Simulation summary

[r2SCAN] LaMn4As12 in Im-3, no spin: V/N = 17.4 Å3/atom
[rSCAN] γ-silver monoiodide: mh* (harmonic average over directions) = 0.475 m0
[PBE] NiAs-type MoN in P63/mmc: min. optical phonon freq. at Γ (imag. as negative) = 148.8 cm^-1
[HSE06] ZnO (zinc monoxide), (0001) plane strained biaxially by +1%: computed energy gap = 2.52 eV; vs measured: unstrained ZnO (wurtzite, P63mc): band gap = 3.37 eV
[PBEsol] zincblende zinc(II) sulfide: polycrystalline longitudinal sound velocity = 5.455 km s⁻¹, polycrystalline shear wave velocity = 2.865 km s⁻¹, Debye temperature from elastic constants = 356.0 K; vs measured: longitudinal speed of sound = 5.4 km/s (from the elastic moduli and density), transverse speed of sound = 2.56 km/s (sphalerite), Debye temperature = 300 K (zincblende, 300 K)
[r2SCAN] TiO in Pm-3m: heat of formation = -2.66 eV per atom; vs measured: TiO (phase not stated): formation enthalpy = -518.4 kJ/mol (298 K)
[PBEsol with the coupling to phonons] Mo2SrN2 in R-3m, #166: Sommerfeld coefficient = 9.12 mJ/(mol K²)
[PBE] Al2Ti3Sc3Ge2 in P4mm, #99: heat of formation = -0.58 eV per atom
[r2SCAN] MnRb3O3 in P-1, #2: magnetic moment per atom = 0.00 μ_B/atom
[PBEsol] MgO (magnesium monoxide), (111) plane strained biaxially by +2%: V/N = 9.6 Å3/atom; vs measured: unstrained MgO (Fm-3m): volume = 9.33 Å³/atom (diffraction)
[PBEsol] HfTaC2 in R-3m, #166: V/N = 11.5 Å3/atom
[r2SCAN+rVV10] zircon-type ScVO4 in I41/amd: magnetic moment per atom = 0.00 μ_B/atom
[HSE06] Mg2ZnO3 in I4/mmm: computed energy gap = 4.30 eV
[r2SCAN+U] PdCoCs2F6 in P4/mmm, #123: calculated density = 5.69 g/cm^3, ΔE vs. competing phases = 16 meV/atom
[r2SCAN+rVV10] LaPaN2Se in I4mm: heat of formation = -2.08 eV per atom
[r2SCAN] YAg2B2C in I4/mmm, on the lattice of YNi2B2C: product of resistivity and electron mean free path along the c direction = 15.04 10⁻¹⁶ Ω m²
[r2SCAN+D4] GaSiS in R-3m, #166: magnetic moment per atom = 0.00 μ_B/atom
[SevenNet-l3i5+D3(BJ) (machine-learned potential)] MoSe2 (molybdenum(IV) selenide), two-dimensional (2D) nanosheet, bilayer, 180° twist, Se on top of Mo: binding energy per unit area between the two layers = 0.523 J/m2
[r2SCAN with spin-orbit coupling, by independent particles and with the shift to HSE06's gap] ScTeCl in Pmmn, #59, gap: HSE06, wavelength: 589, thickness: 500 (remark: rough): α_SOC(589 nm) = 7.52 per μm
[PBEsol] ordered AlP0.75As0.25 in R3m, #160: bulk modulus B = 83 GPa
[r2SCAN+rVV10] LiAuS in Cmcm: lowest optical phonon frequency at Γ = 53 cm^-1, frequency of the highest optical mode at the Γ point (LO–TO splitting included) = 477 cm^-1
[PBEsol+DMFT at 600 K, paramagnetic] MgMnVTe3 in P-6c2, double counting: following, kelvin: 600: paramagnetic bandgap Eg calculated with DMFT = 0.6 eV, max. long-lived local moment mz (DMFT, PM phase) = 4.8 Bohr magnetons, maximum root-mean-square z component of the instantaneous local moment in DMFT = 4.78 Bohr magnetons
[PBEsol] GaP (gallium monophosphide), (001) plane strained biaxially by +1%: polycrystalline longitudinal sound velocity = 6.062 km s⁻¹, polycrystalline shear wave velocity = 3.571 km s⁻¹, Debye temperature from elastic constants = 431.9 K; vs measured: unstrained GaP (F-43m): longitudinal speed of sound = 6.3 km/s, transverse speed of sound = 3.75 km/s; unstrained GaP (zincblende, F-43m): Debye temperature = 456 K
[r2SCAN] Sn2Rh3Ge2 in I213, #199: calculated density = 9.16 g/cm^3, cohesion energy = 4.62 eV per atom, total density of states (TDOS) at EF = 0.467 per eV per atom
[PBEsol] LiNbO2 (lithium niobite) in P63/mmc, #194, (0001) plane strained biaxially by -0.75%: energy relative to the unstrained structure = 2.068 meV/atom, average of the two in-plane principal stresses (tension taken as positive) = -4.233 GPa
[r2SCAN] GaZnTlSe4 in I-4, #82: conduction-band density of states effective mass = 0.15 m0, smallest principal value of the conduction-band effective mass tensor = 0.12 m0, electron effective mass in the heaviest direction = 0.26 m0, CB to CB+1 separation ΔE at the CBM k-point = 1.78 eV, hole density-of-states effective mass (r2SCAN) = 1.30 m0, smallest principal effective mass of holes = 0.62 m0
[LDA] alpha-molybdenum diboride in P6/mmm, #191, pressurized to 10 GPa (remark: without LO-TO splitting): maximum zone-center phonon frequency (no LO-TO splitting) = 892 cm^-1
[r2SCAN] BeTiO3 (beryllium titanate) in Fddd, #70: computed energy gap = 2.57 eV
[r2SCAN] ε-oxovanadium(V) phosphate in Cc, #9: maximum thickness-mode coupling k_t² for longitudinal bulk acoustic waves = 19.2 %, maximum longitudinal piezoelectric strain coefficient = 20.3 pC/N, maximum longitudinal piezoelectric constant e33 = 1.10 C/m², largest thin-film transverse piezoelectric coefficient e31,f = 0.82 C/m², largest g33 over all crystal orientations = 194.4 mV m/N, maximum energy harvesting figure of merit e31,f²/ε = 6.7 GPa
[the RPA on the volume (on PBEsol's orbitals)] In5CsTe8 in I-4m2, #119: RPA atomic volume = 37.77 Å3/atom
[PBE] LaPt2 in Fd-3m, #227, same cell size and shape as Mg2La: computed energy gap = 0.00 eV
[r2SCAN] OsScGe in P-62m, #189: bulk modulus B = 180 GPa